{"compound": "CaB4O7", "space_group": "#31", "system": "at 300 kelvin", "method": "r2SCAN", "lattice contribution to the thermal conductivity [W m⁻¹ K⁻¹]": 8.9, "κ_L (isotopically pure) [W m⁻¹ K⁻¹]": 9.2, "lattice contribution to the thermal conductivity with 100 nm grains [W m⁻¹ K⁻¹]": 6.7, "lattice component of thermal diffusivity [mm²/s]": 3.4, "C_V [MJ/(m³ K)]": 2.59, "heat-capacity-weighted anharmonic linewidth-to-frequency ratio in percent": 1.0}
{"compound": "LaAcO2Te", "space_group": "#107", "system": "at 300 kelvin", "method": "r2SCAN", "a-axis phonon thermal conductivity κ_ph [W m⁻¹ K⁻¹]": 8.3, "b-direction phonon thermal conductivity k_ph [W m⁻¹ K⁻¹]": 8.3, "κ_ph ∥ c [W m⁻¹ K⁻¹]": 3.1}
{"compound": "MgGaN", "space_group": "P4/nmm", "system": "at 300 K", "method": "r2SCAN", "remark": "metallic, and in good metals electrons carry most of the heat; the lattice part leaves out scattering by electrons, so may be too high", "lattice contribution to the thermal conductivity [W m⁻¹ K⁻¹]": 9.5, "κ_L (isotopically pure) [W m⁻¹ K⁻¹]": 9.7, "lattice contribution to the thermal conductivity with 100 nm grains [W m⁻¹ K⁻¹]": 6.9, "lattice component of thermal diffusivity [mm²/s]": 3.5, "C_V [MJ/(m³ K)]": 2.70, "heat-capacity-weighted anharmonic linewidth-to-frequency ratio in percent": 1.8}
{"compound": "Sr8Fe2Ru2O13", "space_group": "#12", "system": "at 600 kelvin", "method": "r2SCAN+U", "a-axis phonon thermal conductivity κ_ph [W m⁻¹ K⁻¹]": 1.9, "b-direction phonon thermal conductivity k_ph [W m⁻¹ K⁻¹]": 2.2, "κ_ph ∥ c [W m⁻¹ K⁻¹]": 2.1}
{"compound": "grossite CaAl4O7", "system": "at 600 kelvin", "method": "r2SCAN", "a-axis phonon thermal conductivity κ_ph [W m⁻¹ K⁻¹]": 3.4, "b-direction phonon thermal conductivity k_ph [W m⁻¹ K⁻¹]": 3.3, "κ_ph ∥ c [W m⁻¹ K⁻¹]": 4.6}
{"compound": "NiPdF6", "space_group": "#148", "system": "at 300 kelvin", "method": "r2SCAN+U", "a-axis phonon thermal conductivity κ_ph [W m⁻¹ K⁻¹]": 11, "b-direction phonon thermal conductivity k_ph [W m⁻¹ K⁻¹]": 11, "κ_ph ∥ c [W m⁻¹ K⁻¹]": 16}
{"compound": "Fe3VSe4", "space_group": "P-4", "system": "at 600 K", "method": "r2SCAN", "lattice contribution to the thermal conductivity [W m⁻¹ K⁻¹]": 2.5, "κ_L (isotopically pure) [W m⁻¹ K⁻¹]": 2.5, "lattice contribution to the thermal conductivity with 100 nm grains [W m⁻¹ K⁻¹]": 1.7, "lattice component of thermal diffusivity [mm²/s]": 1.4, "C_V [MJ/(m³ K)]": 1.86, "heat-capacity-weighted anharmonic linewidth-to-frequency ratio in percent": 2.5}
{"compound": "ZnRuO4", "space_group": "#13", "system": "at 600 kelvin", "method": "r2SCAN", "lattice contribution to the thermal conductivity [W m⁻¹ K⁻¹]": 2.7, "κ_L (isotopically pure) [W m⁻¹ K⁻¹]": 2.7, "lattice contribution to the thermal conductivity with 100 nm grains [W m⁻¹ K⁻¹]": 2.4, "lattice component of thermal diffusivity [mm²/s]": 0.74, "C_V [MJ/(m³ K)]": 3.61, "heat-capacity-weighted anharmonic linewidth-to-frequency ratio in percent": 5.7}
{"compound": "CsKNaSb", "space_group": "#164", "system": "at 300 kelvin", "method": "r2SCAN+rVV10", "lattice contribution to the thermal conductivity [W m⁻¹ K⁻¹]": 0.73, "κ_L (isotopically pure) [W m⁻¹ K⁻¹]": 0.73, "lattice contribution to the thermal conductivity with 100 nm grains [W m⁻¹ K⁻¹]": 0.58, "lattice component of thermal diffusivity [mm²/s]": 0.73, "C_V [MJ/(m³ K)]": 1.00, "heat-capacity-weighted anharmonic linewidth-to-frequency ratio in percent": 3.5}
{"compound": "SrAuF4", "space_group": "#140", "system": "at 300 kelvin", "method": "r2SCAN", "a-axis phonon thermal conductivity κ_ph [W m⁻¹ K⁻¹]": 3.7, "b-direction phonon thermal conductivity k_ph [W m⁻¹ K⁻¹]": 3.7, "κ_ph ∥ c [W m⁻¹ K⁻¹]": 4.7}
{"compound": "LiGaGeO4", "space_group": "#148", "system": "at 300 kelvin", "method": "r2SCAN", "lattice contribution to the thermal conductivity [W m⁻¹ K⁻¹]": 6.9, "κ_L (isotopically pure) [W m⁻¹ K⁻¹]": 6.9, "lattice contribution to the thermal conductivity with 100 nm grains [W m⁻¹ K⁻¹]": 3.9, "lattice component of thermal diffusivity [mm²/s]": 2.9, "C_V [MJ/(m³ K)]": 2.37, "heat-capacity-weighted anharmonic linewidth-to-frequency ratio in percent": 1.3}
{"compound": "CuP2", "space_group": "P21/c", "system": "at 300 K", "method": "r2SCAN", "lattice contribution to the thermal conductivity [W m⁻¹ K⁻¹]": 2.9, "κ_L (isotopically pure) [W m⁻¹ K⁻¹]": 2.9, "lattice contribution to the thermal conductivity with 100 nm grains [W m⁻¹ K⁻¹]": 1.9, "lattice component of thermal diffusivity [mm²/s]": 1.3, "C_V [MJ/(m³ K)]": 2.23, "heat-capacity-weighted anharmonic linewidth-to-frequency ratio in percent": 3.0, "experimental value": "thermal conductivity = 3.57 W/(m K) (single crystal, along a, 300 K, less the electrons' part, steady-state comparative method)"}
{"compound": "Sr4PtTi3O12", "space_group": "P4/m", "system": "at 300 K", "method": "r2SCAN", "lattice contribution to the thermal conductivity [W m⁻¹ K⁻¹]": 3.7, "κ_L (isotopically pure) [W m⁻¹ K⁻¹]": 3.7, "lattice contribution to the thermal conductivity with 100 nm grains [W m⁻¹ K⁻¹]": 3.5, "lattice component of thermal diffusivity [mm²/s]": 1.3, "C_V [MJ/(m³ K)]": 2.75, "heat-capacity-weighted anharmonic linewidth-to-frequency ratio in percent": 4.1}
{"compound": "Ir5Sn7", "space_group": "#107", "system": "at 600 kelvin", "method": "r2SCAN", "remark": "metallic, and in good metals electrons carry most of the heat; by r2SCAN, their part is 12 W/(m K) at 300 K; the lattice part leaves out scattering by electrons, so may be too high", "a-axis phonon thermal conductivity κ_ph [W m⁻¹ K⁻¹]": 1.4, "b-direction phonon thermal conductivity k_ph [W m⁻¹ K⁻¹]": 1.4, "κ_ph ∥ c [W m⁻¹ K⁻¹]": 1.3}
{"compound": "SrCdB2O5", "space_group": "#15", "system": "at 600 kelvin", "method": "r2SCAN", "a-axis phonon thermal conductivity κ_ph [W m⁻¹ K⁻¹]": 1.4, "b-direction phonon thermal conductivity k_ph [W m⁻¹ K⁻¹]": 1.3, "κ_ph ∥ c [W m⁻¹ K⁻¹]": 1.3}
{"compound": "ZnPtTeO6", "space_group": "#102", "system": "at 600 kelvin", "method": "r2SCAN", "lattice contribution to the thermal conductivity [W m⁻¹ K⁻¹]": 7.8, "κ_L (isotopically pure) [W m⁻¹ K⁻¹]": 7.9, "lattice contribution to the thermal conductivity with 100 nm grains [W m⁻¹ K⁻¹]": 5.8, "lattice component of thermal diffusivity [mm²/s]": 2.3, "C_V [MJ/(m³ K)]": 3.45, "heat-capacity-weighted anharmonic linewidth-to-frequency ratio in percent": 2.1}
{"compound": "BaYAgSe3", "space_group": "#63", "system": "at 300 kelvin", "method": "r2SCAN+rVV10", "a-axis phonon thermal conductivity κ_ph [W m⁻¹ K⁻¹]": 2.7, "b-direction phonon thermal conductivity k_ph [W m⁻¹ K⁻¹]": 1.3, "κ_ph ∥ c [W m⁻¹ K⁻¹]": 1.6}
{"compound": "double perovskite Sr2CuTeO6", "system": "at 300 kelvin", "method": "r2SCAN", "lattice contribution to the thermal conductivity [W m⁻¹ K⁻¹]": 2.7, "κ_L (isotopically pure) [W m⁻¹ K⁻¹]": 2.7, "lattice contribution to the thermal conductivity with 100 nm grains [W m⁻¹ K⁻¹]": 2.2, "lattice component of thermal diffusivity [mm²/s]": 1.0, "C_V [MJ/(m³ K)]": 2.65, "heat-capacity-weighted anharmonic linewidth-to-frequency ratio in percent": 4.3}
{"compound": "β′-Mg9Si5", "system": "at 300 kelvin", "method": "r2SCAN", "lattice contribution to the thermal conductivity [W m⁻¹ K⁻¹]": 2.5, "κ_L (isotopically pure) [W m⁻¹ K⁻¹]": 2.6, "lattice contribution to the thermal conductivity with 100 nm grains [W m⁻¹ K⁻¹]": 2.0, "lattice component of thermal diffusivity [mm²/s]": 1.3, "C_V [MJ/(m³ K)]": 1.94, "heat-capacity-weighted anharmonic linewidth-to-frequency ratio in percent": 2.9}
{"compound": "LuTiO3Cl", "space_group": "C2/m", "system": "at 600 K", "method": "r2SCAN", "lattice contribution to the thermal conductivity [W m⁻¹ K⁻¹]": 2.2, "κ_L (isotopically pure) [W m⁻¹ K⁻¹]": 2.2, "lattice contribution to the thermal conductivity with 100 nm grains [W m⁻¹ K⁻¹]": 1.9, "lattice component of thermal diffusivity [mm²/s]": 0.80, "C_V [MJ/(m³ K)]": 2.69, "heat-capacity-weighted anharmonic linewidth-to-frequency ratio in percent": 6.1}
{"compound": "Y3AlVS7", "space_group": "#173", "system": "at 300 kelvin", "method": "r2SCAN", "lattice contribution to the thermal conductivity [W m⁻¹ K⁻¹]": 2.2, "κ_L (isotopically pure) [W m⁻¹ K⁻¹]": 2.2, "lattice contribution to the thermal conductivity with 100 nm grains [W m⁻¹ K⁻¹]": 1.5, "lattice component of thermal diffusivity [mm²/s]": 1.2, "C_V [MJ/(m³ K)]": 1.80, "heat-capacity-weighted anharmonic linewidth-to-frequency ratio in percent": 1.5}
{"compound": "SrAlON", "space_group": "#29", "system": "at 600 kelvin", "method": "r2SCAN", "a-axis phonon thermal conductivity κ_ph [W m⁻¹ K⁻¹]": 2.2, "b-direction phonon thermal conductivity k_ph [W m⁻¹ K⁻¹]": 1.7, "κ_ph ∥ c [W m⁻¹ K⁻¹]": 2.8}
{"compound": "Tl3Sc3PaS8", "space_group": "#166", "system": "at 300 kelvin", "method": "r2SCAN+rVV10", "a-axis phonon thermal conductivity κ_ph [W m⁻¹ K⁻¹]": 1.6, "b-direction phonon thermal conductivity k_ph [W m⁻¹ K⁻¹]": 1.6, "κ_ph ∥ c [W m⁻¹ K⁻¹]": 0.64}
{"compound": "SrGaGeH", "space_group": "#156", "system": "at 300 kelvin", "method": "r2SCAN", "a-axis phonon thermal conductivity κ_ph [W m⁻¹ K⁻¹]": 9.9, "b-direction phonon thermal conductivity k_ph [W m⁻¹ K⁻¹]": 9.9, "κ_ph ∥ c [W m⁻¹ K⁻¹]": 6.1}